Q: What does LDA give for c-BAs?
A: The isotropic shear modulus is 134 GPa, the isotropic Young's modulus is 309 GPa, the isotropic Poisson's ratio is 0.151, the elastic constant C11 is 290 GPa, the elastic constant C12 is 75.9 GPa and the elastic constant C13 is 75.9 GPa.
As measured, it has a shear modulus of 128 GPa (zincblende, single crystal, averaged), a Young's modulus of 388 GPa (cubic, single crystal), a Poisson's ratio of 0.22 (cubic), a C11 of 285 GPa (zinc blende, single crystal, surface acoustic waves and picosecond ultrasonics) and a C12 of 79.5 GPa (zinc blende, single crystal, from C11 and literature bulk modulus).

Q: What does rVV10 give for hauerite (MnS2) (Pa-3)?
A: The isotropic shear modulus is 97.3 GPa, the isotropic Young's modulus is 234 GPa, the isotropic Poisson's ratio is 0.200, the elastic constant C11 is 321 GPa, the elastic constant C12 is 34.3 GPa and the elastic constant C13 is 34.3 GPa.

Task: estimate the r2SCANh result for bütschliite K$_{2}$Ca(CO$_{3}$)$_{2}$.
Answer: isotropic shear modulus 24.5 GPa, isotropic Young's modulus 63.8 GPa, isotropic Poisson's ratio 0.301, elastic constant C11 130 GPa, elastic constant C12 41.1 GPa and elastic constant C13 32.4 GPa

Task: estimate the rVV10 result for A15 Nb$_{3}$Sn (Pm$\bar{3}$n).
Answer: isotropic shear modulus 32.6 GPa, isotropic Young's modulus 91.7 GPa, isotropic Poisson's ratio 0.405, elastic constant C11 225 GPa, elastic constant C12 129 GPa and elastic constant C13 129 GPa
In experiments on it, the Young's modulus is 130 GPa (A15, polycrystal, 300 K, reacted layer, about 1-2 at.% Cu, slightly Sn-poor, vibrating reed), the C11 is 253.8 GPa (A15, single crystal) and the C12 is 112.4 GPa (A15, single crystal).

Task: estimate the optB86b-vdW result for cubic thallium chloride TlCl (Pm$\bar{3}$m).
Answer: isotropic shear modulus 12.0 GPa, isotropic Young's modulus 31.6 GPa, isotropic Poisson's ratio 0.315, elastic constant C11 47.1 GPa, elastic constant C12 19.1 GPa and elastic constant C13 19.1 GPa
When it is measured, the shear modulus is 9.3 GPa, the Young's modulus is 25 GPa, the Poisson's ratio is 0.33, the C11 is 40.3 GPa (single crystal) and the C12 is 15.5 GPa (cubic, single crystal, 298 K).

Task: estimate the r2SCAN+D3 result for rutile MgF2 (P42/mnm).
Answer: isotropic shear modulus 55.5 GPa, isotropic Young's modulus 142 GPa, isotropic Poisson's ratio 0.280, elastic constant C11 146 GPa, elastic constant C12 99.4 GPa and elastic constant C13 66.9 GPa
As measured, MgF2 (P42/mnm) has a shear modulus of 54.5 GPa (polycrystal), a Young's modulus of 117 GPa (tetragonal, ceramic), a Poisson's ratio of 0.27 (polycrystal, hot pressed), a C11 of 138 GPa (single crystal), a C12 of 90.03 GPa (single crystal, 300 K) and a C13 of 61.5 GPa (tetragonal, single crystal, 298 K).

Q: What does RPBE give for Si2ON2 (Cmc21)?
A: The isotropic shear modulus is 93.6 GPa, the isotropic Young's modulus is 227 GPa, the isotropic Poisson's ratio is 0.214, the elastic constant C11 is 306 GPa, the elastic constant C12 is 82.0 GPa and the elastic constant C13 is 52.8 GPa.
Experiment gives Si2ON2 (Cmc21) a shear modulus of 92 GPa (ceramic, hot-pressed), a Young's modulus of 216.5 GPa (polycrystal, 100% dense, ultrasonic pulse-echo overlap and resonance) and a Poisson's ratio of 0.2 (ceramic, hot pressed with 5 wt% MgO, 99% dense).